Calculated properties

| formula | space group | system | theory | remark | result | expt. |
|---|---|---|---|---|---|---|
| Li₃MgCo₄O₈ | R3̄m, No. 166 | - | r²SCAN+U | - | density 5.02 g/cm³; energy above competing phases 21 meV/atom | - |
| Mg2ScRuO6 | P1 | - | DFT (r2SCAN) | - | density 4.49 g/cm³ | - |
| BC8N | R3m | - | r²SCANh | - | computed least direct gap 6.21 eV; density 3.54 g/cm³; energy above competing phases 178 meV/atom | - |
| orthorhombic perovskite BaPbO₃ | - | - | DFT (r2SCAN) | - | density 8.26 g/cm³; energy above competing phases -30 meV/atom; cohesive energy 4.59 eV/atom | BaPbO3 (perovskite type): density 8.352 g/cm³ (X-ray cell volume) |
| Ge₂ZrSiO₆ | P4/mmm, No. 123 | - | DFT-PBEsol | - | energy of formation -1.95 eV per atom | - |
| SrMg2Si2 | P-3m1 | - | PET-OMAD-S (machine-learned potential) | - | lowest optical phonon at the zone centre (negative if imaginary) 125.3 cm⁻¹ | - |
| K₂SnO₂ | P2₁2₁2₁, No. 19 | - | DFT (r2SCAN) | - | volume 21.8 Å³ per atom | - |
| magnesium-doped CuGaO₂ with a dopant concentration of 10^18 cm⁻³, annealed at 600 °C after growth at 910 °C, an anion share of 1, a copper share of 0.5 and a hydrogen partial pressure of 10^0 bar | - | - | r²SCAN | hydrogen from H2 or its compound with the anion, whichever gives it the lower chemical potential; in holes, at the solubility limit | log10 of the doping limit per cm³ 21.16 | - |
| AuCu3-type ScPd₃ | - | - | DFT (r2SCAN) | - | volume 15.8 Å³ per atom | volume 15.79 Å³/atom (diffraction) |
| Mg7Ni2O10 | P4/mmm | double counting: following, kelvin: 600 | PBEsol+DMFT at 600 K | - | magnetic ions' share of the states at the poorer edge of the gap by DMFT, taken as 0 if there is no gap or a wide band sets it 0.0 % | - |
| ScInN₂ | R3̄m, No. 166 | - | DFT-PBEsol | without LO-TO splitting | top optical phonon 609 cm⁻¹ | - |
| Hf₂Si₂PI | P4mm, No. 99 | +2% axial strain along [001] at fixed cross-section | DFT-PBEsol | doubtful | density of states within about 0.2 eV of the Fermi level 0.204 states/eV per atom | - |
| MoFe₂B | Cmcm, No. 63 | - | a learned potential, quasi-harmonic to first order, on a structure that the potential relaxed and DFT didn't | - | thermal expansion along c at 300 K by a learned potential 6.3 10⁻⁶/K | - |
| Mg₂SbN₃ | P4₂/mnm, No. 136 | - | r²SCANh | - | computed band gap 2.66 eV | - |
| KSbS₂ | C2/c, No. 15 | - | DFT (r2SCAN) | - | volume 29.9 Å³ per atom | - |
| Mg9Pt4Ge | P63/mmc | - | DFT (r2SCAN) | - | density 6.99 g/cm³; energy above competing phases 25 meV/atom; cohesive energy 3.66 eV/atom; states at Fermi level 0.34 per eV per atom | - |